Calculated properties

With DFT-r2SCAN, we obtain for LaY2Ge6 (P-4m2) a mass density of 6.26 g/cm³, a formation energy with respect to competing phases of 49 meV atom⁻¹, a cohesive energy of 4.60 eV/atom and a Fermi-level density of states of 0.38 per eV per atom.

Calculations on KPt4Ga2 (I4/mcm) with DFT-r2SCAN yield a mass density of 12.31 g/cm³, a cohesive energy of 4.57 eV/atom and a Fermi-level density of states of 0.49 per eV per atom.

With r2SCAN+U, we obtain for MgCoO2 (C2/c) a maximum altermagnetic spin splitting of 0.37 eV, an average altermagnetic spin splitting of 0.070 eV and an energy by which the lowest altermagnetic ordering is favored over its best non-AM competitor of 33.3 meV per magnetic atom.

Calculations on PbVO3Cl (Pnma) with DFT-HSE06 yield a calculated smallest direct band-gap energy Eg,dir of 3.31 eV. As measured, it has a band gap of 2.25 eV (powder, diffuse reflectance).

Calculations on Na2BaO2 (P-3m1) with DFT-r2SCAN yield an E_form of -1.91 eV/atom.

Calculations on RuCoNiAl (F-43m) with PET-OMat-S (machine-learned potential) yield a cell volume per atom of 12.3 A^3/atom.

With DFT-r2SCAN, we obtain for TlCu2S2 (I4/mmm) a cell volume per atom of 19.2 A^3/atom. When it is measured, the volume is 19.09 Å³/atom (diffraction).

Calculations on Lu2ScAu2 (P4/mbm) with DFT-r2SCAN yield a net magnetic moment μ of 0.22 Bohr magnetons per atom.

With r2SCAN, for the best-conducting or the mean polarisation, we obtain for PtTe (R-3m) an energy ħω_pl of the lowest plasma resonance (highest-conductivity or mean polarisation) of 15.04 eV.

With DFT-PBEsol, we obtain for ilmenite NaSbO3 (R-3) a calculated smallest valence-to-conduction band gap at the same k-point of 2.936 eV. As measured, it has a band gap of 3.6 eV (ilmenite).

With DFT-PBE, we obtain for B2 LuHg an electronic density of states near the Fermi level (within about 0.2 eV) of 0.653 states/eV per atom, an average band velocity magnitude at EF of 5.576 10⁵ m/s, a Hill shear modulus of 29.67 GPa, a Young's modulus E in the Hill approximation of 78.23 GPa, an elastic tensor component C11 of 97.52 GPa and an elastic tensor component C12 of 58.91 GPa.

With r2SCAN, harmonic, we obtain for Ba2HfTiO6 (Fm-3m) a min ω_opt(Γ) (r2SCAN, < 0 if imaginary) of 123 1/cm, a highest optical phonon frequency at the Gamma point calculated with r2SCAN without LO/TO splitting of 786 1/cm, a lowest r2SCAN vibrational frequency among modes that double the unit cell (negative for an imaginary mode) of 90 1/cm, a largest imaginary phonon frequency (r2SCAN, given as negative, 0 if none) of 0 1/cm, a r²SCAN maximum phonon frequency ω_max of 786 1/cm and a mode-averaged phonon frequency ω_avg from the r2SCAN meta-GGA of 296 1/cm.

Calculations on La4Lu (R-3m) with r2SCAN+rVV10 yield a net magnetic moment μ of 0.00 Bohr magnetons per atom.

With DFT-r2SCAN, we obtain for Li4SiO4 (I-42m) a mass density of 2.41 g/cm³, a formation energy with respect to competing phases of 48 meV atom⁻¹ and a cohesive energy of 4.99 eV/atom. In the lab, Li4SiO4 (P21/m) shows a density of 2.4 g/cm³.

With DFT-r2SCAN, we obtain for Cu2O (Pn-3m) (+1.5% biaxial strain in the (001) plane) a calculated smallest valence-to-conduction band gap at the same k-point of 0.746 eV. Measurements on unstrained Cu2O (Pn-3m) find a band gap of 2.1 eV (direct).

Calculations on BaCu2TiS4 (Ama2) with DFT-PBE yield a mass density of 4.06 g/cm³, a formation energy with respect to competing phases of -31 meV atom⁻¹ and a cohesive energy of 4.50 eV/atom.